Calculations on MnFe$_{3}$Rh$_{4}$ [R$\bar{3}$m] with r2SCAN yield a theoretical density of 9.66 g/cm3, a cohesive energy E$_{c}$ of 5.18 eV/atom and a density of states at the Fermi level of 0.39 per eV per atom. Calculations on ordered NaI$_{0.75}$Br$_{0.25}$ [Pm$\bar{3}$m] with PBEsol yield a bulk modulus B of 18 GPa. With HSE06, we obtain for KBaBi [P$\bar{6}$2m] a calculated direct gap E$_{g}$^dir of 0.78 eV. With r2SCAN, we obtain for SrGaSbO [P3m1] a calculated direct gap E$_{g}$^dir of 1.77 eV. With r2SCAN, of the electrons alone, at long wavelengths, we obtain for ordered W$_{0.5}$Mo$_{0.5}$O$_{3}$ [P2$_{1}$] a double refraction of 0.335 and an index of refraction of 2.357. Calculations on ordered In$_{0.5}$Ga$_{0.5}$P$_{0.5}$As$_{0.5}$ [P3m1] (-3% uniaxial strain along [0001], other dimensions held) with PBE yield a calculated lowest direct band-gap energy E$_{dir}$ of 0.298 eV. Calculations on Sr$_{2}$PdO$_{3}$ [Immm] with r2SCAN yield a net magnetization of 0.00 μ_B/atom. With r2SCAN+rVV10, for the best-conducting or the mean polarisation, we obtain for CsRe$_{2}$P$_{2}$ [I4/mmm] an E$_{pl}$ of the lowest plasmon mode (best-conducting or average polarization) of 10.27 eV. Calculations on CsSnBr2Cl [Pmc21] with r2SCAN+rVV10 yield a calculated VBM–CBM gap of 0.96 eV. In the lab, CsSnBr2Cl (alloy, Pm-3m) shows a band gap of 2.1 eV (diffuse reflectance). With r2SCAN, we obtain for UAsSe [P4/nmm] an area-averaged γ of the equilibrium crystal shape (ECS) of 0.63 J/m^2, a percentage of total facet area from the dominant form in the equilibrium morphology of 43 %, a flatness of the Wulff construction of 1.88, a Wulff shape elongation of 1, a sphericity of the Wulff shape of 0.86 and a formation energy at a particle size of 5 nm of -1.209 eV/atom. With r2SCAN, we obtain for BaP$_{2}$O$_{5}$F$_{2}$ [C2] an electronic part of the relative permittivity (ε$_{el}$) of 2.47, a lowest zone-center optical phonon frequency of 40 cm⁻¹ and an ω$_{max}$(Γ) with LO–TO splitting of 1327 cm⁻¹. With PBE0@PBE, we obtain for ordered Mg$_{0.75}$Zn$_{0.25}$O [P$\bar{4}$3m] a calculated VBM–CBM gap of 5.20 eV.